Simulation summary

olivine FePO4 in Pnma by r2SCAN+U (remark: without LO-TO splitting) -> highest zone-center phonon frequency 1228 cm-1
Nd3CuSiS7 in P63 by DFT (r2SCAN) -> strongest Raman line 398 cm-1, strongest Raman line percent of area 23, strongest Raman line efficiency 350 ×10⁻⁹ per cm per sr, total Raman efficiency 1500 ×10⁻⁹ per cm per sr, mean electronic permittivity 6.78
Sr9As4S15 in R3m by r2SCAN and r2SCAN+rVV10 -> electronic permittivity 5.09, ionic permittivity 5.05, refractive index 2.26, birefringence 0.027, reflectance below the gap 0.149, electronic polarisability 98.9 Å³ per formula unit
PtAuIn2 in P-3m1 by PET-OMat-S (machine-learned potential) -> volume 22.3 Å³/atom
barium hexaselenohypodiphosphate (Ba2P2Se6) in P21/c by r2SCAN+rVV10 -> elastic constant (C44) 21.2 GPa, elastic constant (C55) 22.0 GPa, elastic constant (C66) 10.9 GPa, elastic constant (C15) -4.0 GPa, elastic constant (C25) -0.8 GPa, elastic constant (C35) 0.6 GPa
Cs3Ca2H7 in I4/mmm by DFT (r2SCAN) -> elastic constant (C11) 42.1 GPa, elastic constant (C12) 9.7 GPa, elastic constant (C13) 8.0 GPa, elastic constant (C33) 36.4 GPa, elastic constant (C44) 8.7 GPa, elastic constant (C66) 18.0 GPa
LiVN2 in Pmc21, NM calculation by DFT (r2SCAN) -> density 3.55 g/cm³, cohesive energy 4.94 eV/atom
Ag2CdSiTe4 in I-42m by r2SCAN+rVV10 -> rms displacement at 298 K (Te, c) 0.133 Å, rms displacement at 298 K (Te, perpendicular to c) 0.142 Å
Mg2Hg2ZnTe5 in I-4m2, (001) in-plane biaxial strain of +2% by DFT (r2SCAN) -> hole mass (harmonic mean over directions) 0.238 m_e, energy relative to the unstrained cell 3.377 meV/atom, mean in-plane stress, positive in tension 0.808 GPa
CsRb2CrCl8 in P2/m by r2SCAN+U+rVV10 -> volume 27.8 Å³/atom
Hg3Zn3Se5Te in P3m1 by DFT (r2SCAN) -> density 6.750 g/cm³, mean distance to the nearest neighbour 2.539 Å, lattice constant a 4.228 Å, lattice constant c 20.99 Å, mean distance from the Hg site to its 4 nearest neighbours 2.669 Å
tristrontium tungstate (Sr3WO6) in P21/c by DFT (r2SCAN) -> shear modulus 54 GPa, Young's modulus 140 GPa
BaCuSeF in P4/nmm by r2SCAN+D3(BJ) -> calculated band gap 1.73 eV; vs expt.: optical gap 3.0 eV (at about 300 K)
AgCl(100)/WO3(001) by r2SCAN+rVV10 with HSE06 band edges -> valence offset (film less substrate) 1.25 eV, conduction offset (film less substrate) 1.95 eV
CrFe6Ni7 in P4/mmm, under an applied pressure of 1.5 GPa by PET-OMat-S (machine-learned potential) -> volume 11.1 Å³/atom
SrY2Te4 in C2/m by DFT (r2SCAN) -> density 4.92 g/cm³, energy above competing phases 0 meV/atom, cohesive energy 4.53 eV/atom
Ta9VO25 in I-4 by DFT (r2SCAN) (remark: signs depend on the cell's orientation) -> piezoelectric stress coefficient (e14) 0.07 C/m², piezoelectric stress coefficient (e15) -0.07 C/m², piezoelectric stress coefficient (e31) -0.16 C/m², piezoelectric stress coefficient (e36) 0.19 C/m²
CsZnGaAs2 in C2/m by r2SCAN+rVV10 -> calculated least direct gap 0.69 eV
Ge7Si9 in Pm, interstitial H, in the growth that favours it most by r2SCAN with HSE06 band edges -> formation energy with Fermi level at valence band top (charge +1) 1.73 eV, formation energy with Fermi level at valence band top (charge 0) 2.44 eV, formation energy with Fermi level at valence band top (charge -1) 2.72 eV
AgIn23Sb8S48 in Pm, element: Ag by r2SCAN, with a core hole -> range of the Ag 3d5/2 binding energies over the sites 0.00 eV
In2ZrF11 in Ibam by hybrid DFT (HSE06) -> calculated least direct gap 3.04 eV
Hf2PtP in P21/m by DFT (r2SCAN) -> states at the Fermi level per eV per atom of its element (Hf 5d) 0.47, states at the Fermi level per eV per atom of its element (Pt 5d) 0.13, states at the Fermi level per eV per atom of its element (P 3p) 0.072
β-krypton difluoride, under an applied pressure of 4 GPa by HSE06+BSE -> binding energy of the lowest direct exciton 3.963 eV
PtAg3 in Pm-3m, (111) in-plane biaxial strain of +2% by hybrid DFT (HSE06) (remark: doubtful) -> mean Fermi velocity 11.20 10⁵ m/s
La3Cu8Zn in P3m1 by DFT (r2SCAN) -> field gradient Vzz (Zn) -0.47 ×10²¹ V/m², field gradient's asymmetry (Zn) 0.00, quadrupole coupling size (Zn) 1.39 MHz, highest NQR line (Zn) 0.417 MHz
Sb2Se in P1 by r2SCAN+rVV10 -> calculated least direct gap 0.72 eV, calculated band gap with spin-orbit coupling 0.48 eV
Y4Zn in C2/m by DFT (r2SCAN) -> states at the Fermi level per eV per atom of its element (Y 4d) 0.83, states at the Fermi level per eV per atom of its element (Zn 3d) 0.015
LiCdPdF6 in P42nm by DFT (r2SCAN) -> energy above hull 52 meV/atom, cohesive energy 3.50 eV/atom, density 4.91 g/cm³
MgNb4Ru5 in P4/mmm by DFT (r2SCAN) -> interband ε2 (3 eV) 28, interband ε2 (5 eV) 16
ScNbNi6 in Pmm2 by DFT (r2SCAN) -> mean Bader basin volume (Sc) 9.4 Å³, mean Bader basin volume (Nb) 12.8 Å³, mean Bader basin volume (Ni) 12.7 Å³
PtAlNbO6 in P312 by DFT (r2SCAN) -> density 7.40 g/cm³, energy above competing phases 147 meV/atom, cohesive energy 5.76 eV/atom
ruthenium disulfide (RuS2) in Pnnm, (010) face by DFT (r2SCAN) -> surface energy 1.33 J/m2